First-principles data

r2SCAN meta-GGA gives La12Si5Bi in #71 a magnetic moment per atom of 0.19 Bohr magnetons per atom. r2SCAN and PBEsol+U gives MgMn5Se6 in #12 a frequency of the strongest IR mode of 137 cm-1, an intensity of the strongest IR band of 1108 km/mol, a combined IR intensity of all vibrational modes of 4405 km/mol and a max. polar LO freq. of 258 cm-1. r2SCAN meta-GGA gives Cs2BO2(OH) in #62 a distance to the convex hull of 0.0 meV atom⁻¹, a cohesive energy of 4.63 eV atom⁻¹ and a density ρ of 4.13 g/cm^3. r2SCAN meta-GGA gives Tb3CuAl3Ge2 in #189 a reflection dip wavelength λ_dip of 530 nm and a reflectance at the dip of 50 %. r2SCAN + spin-orbit coupling predicts that mobile holes (h⁺) in Zn2SnSiAs4 in #121 (remark: The undoped crystal's own electrons and holes change the coefficient by 10 μV/K or more up to 10¹⁹ per cm³ at 600 K and up to 10¹⁹ at 900 K, and the second set's often at heavier doping and lower temperature too. Those values, of which some even have their sign reversed, hang on the gap, and on giving electrons and holes the same relaxation time. r2SCAN usually makes a gap too narrow. HSE06 gives these bands a gap of 0.69 eV) has a S (300 K, doping 1e+18 cm⁻³) of 391 μV/K, a S (300 K, doping 1e+19 cm⁻³) of 230 μV/K, a S (300 K, doping 1e+20 cm⁻³) of 107 μV/K and a S (300 K, doping 1e+21 cm⁻³) of 41 μV/K. r2SCAN+rVV10 with HSE06 band edges gives Ge on the Zn site (GeZn) in kesterite Cu2ZnGeTe4 (remark: further charges may be stable) a no. of unpaired electrons for defect charge +2 of 0.00, a no. of unpaired electrons for defect charge +1 of 1 and a no. of unpaired electrons for defect charge 0 of 0.00. r2SCAN meta-GGA gives Ca2Mg3Zn4 in #12 a volume of 22.0 Å^3/atom. r2SCAN meta-GGA predicts that U4Os7Si6 in I4/mmm has a shear modulus μ of 37 GPa and a tensile modulus of 105 GPa. r2SCAN meta-GGA gives RhSbTe in #198 an electron DOS effective mass of 4.0 m₀, a N_c at 300 K of 2e+20 cm^-3, an energy distance from the lowest conduction band to the next of 0.00 eV, a hole effective mass m_h* of 0.30 m₀, a hole DOS mass m_dh of 1.6 m₀ and a hole effective density of states (Nv) at 300 K of 5.1e+19 cm^-3. r2SCAN+rVV10 predicts that FrAu3S2 in #164 has an electron DOS effective mass of 0.75 m₀, a N_c at 300 K of 1.6e+19 cm^-3, an energy distance from the lowest conduction band to the next of 0.96 eV, a hole effective mass m_h* of 0.66 m₀, a hole DOS mass m_dh of 1.2 m₀ and a hole effective density of states (Nv) at 300 K of 3.3e+19 cm^-3. r2SCAN meta-GGA predicts that Cu2Ag in #227 has a density ρ of 9.602 g/cm^3, a mean nearest-neighbour (NN) spacing of 2.571 Å, an a of 6.876 Å and an Ag-site bond length averaged over the 16 nearest neighbours of 2.882 Å. HSE06 hybrid DFT gives In2AlGaP2Sb2 in #8 (-0.8% (010) biaxial strain) a lowest optical phonon frequency at Γ (imaginary shown as negative) of 45.36 cm-1. r2SCAN with HSE06 band edges gives N on O's site in Ag2GaBO4 in I-4 a no. of unpaired electrons for defect charge 0 of 1 and a no. of unpaired electrons for defect charge -1 of 0.00. r2SCAN + spin-orbit coupling gives zeolite SSZ-24 (SiO2) in P6/mcc a VB spin splitting of 0.00 meV, a linear-in-k valence-band spin-splitting parameter of 0.00 eV Å, a conduction-electron spin splitting of 0.00 meV and a SOC-induced spin-splitting parameter α (conduction band) of 0.00 eV Å. r2SCAN+rVV10 predicts that Mg2RhBi2 in I41/amd has a shortest Mg–Rh distance of 2.65 Å and a shortest Rh–Bi distance of 2.79 Å. r2SCAN meta-GGA predicts that ScIn3S6 in #146 has a density ρ of 4.38 g/cm^3, a decomposition energy (negative if stable) of 38 meV atom⁻¹ and a cohesive energy of 3.98 eV atom⁻¹. r2SCAN meta-GGA gives the a-Al2O3/crystalline Nb3Al interface (remark: a learned potential made the glass) a metal work function after separation from the dielectric of 4.289 eV and a work of adhesion W_ad for rigid separation of 2.470 J/m^2. HSE06 hybrid DFT predicts that MgNiPdF6 in #102 has a calculated minimum direct band gap of 4.01 eV. r2SCAN+U predicts that NiCr2GeO6 in R3 has a hole effective density of states (Nv) at 300 K of 1.4e+21 cm^-3, a splitting between the top valence band and the next same-spin band of 0.01 eV and an energy offset to the valence-band maximum of the other spin channel of 0.60 eV. r2SCAN meta-GGA gives LaPdCuZn in #160 (-2.4% (11-20) biaxial strain) (remark: without LO-TO splitting) an ω_max(Γ) of 212 cm-1. r2SCAN+rVV10 gives SnSe(010) (Cmcm) covered by cubic Cu(111) (remark: this method failed a lab check: work of separation) a W_sep of 1.13 J/m^2. r2SCAN meta-GGA gives the 119Sn Mössbauer effect in Sc6SnS4 in #63 a Sn isomer shift δ (vs. CaSnO3 or SnO2) of 1.83 mm/s, a ΔE_Q(Sn) of 0.55 mm/s, a tin electric field gradient (V_zz) of -5.94 ×10²¹ V/m² and a Sn-site field-gradient asymmetry parameter of 0.84. r2SCAN meta-GGA gives CoZn in P4/mmm a mean net atomic charge of Co from Bader analysis of -0.07 e and a mean net atomic charge of Zn from Bader analysis of 0.07 e. r2SCAN meta-GGA predicts that Ti4GeC2Bi in #187 has a shortest Ti–C distance of 2.13 Å, a shortest Ti–Ge distance of 2.75 Å and a shortest Ti–Bi distance of 3.01 Å. revPBE predicts that PrLuSe3 in #63 has a volume of 27.3 Å^3/atom. Experiment gives it a volume of 25.67 Å³/atom (193 K, diffraction). an estimate of Ce³⁺'s light (r2SCAN+U ΔSCF and a learned potential's force constants, scaled to measurement) predicts that Ba3SrSb2O9 in #2 has a predicted energy of the 5d–4f luminescence of Ce³⁺ of 2.82 eV. r2SCAN+rVV10 gives LiCdSBr in #156 a calculated minimum direct band gap of 2.34 eV. MACE-MPA-0+D3(BJ) (machine-learned potential) predicts that HfZr2S6 in #162 has a volume of 21.9 Å^3/atom. r2SCAN+rVV10 gives K2PbSeS in #11 a distance to the convex hull of 37 meV atom⁻¹, a cohesive energy of 3.19 eV atom⁻¹, a density ρ of 3.72 g/cm^3 and an energy of formation including the spin-orbit interaction of -1.019 eV atom⁻¹. r2SCAN+rVV10 predicts that Y(OH)2Br in #11 has a calculated minimum direct band gap of 4.33 eV. r2SCAN+U gives BiMnO(PO4) in #2 (absolute temperature 300 K) an a-axis κ_ph within one 100 nm crystallite of 2.0 W/m·K, a lattice thermal conductivity κ_L of an individual 100 nm crystallite along the b axis of 1.9 W/m·K and a κ_L along c in a single 100 nm grain of 2.1 W/m·K. r2SCAN meta-GGA predicts that YMg2Cu9 in #194 (remark: metallic, and in good metals electrons carry most of the heat) has a bulk/shear modulus ratio of 2.43, a longitudinal sound velocity v_L of 5.03 km/s, a speed of sound (transverse waves) of 2.60 km/s, an average sound speed v_avg of 2.91 km/s, a Debye temperature θ_D of 357 K and a minimum lattice thermal conductivity κ_min of 0.97 W/m·K. As measured, it has a Debye temperature of 320 K (calorimetric, linear fit of C/T against T^2 below 9 K).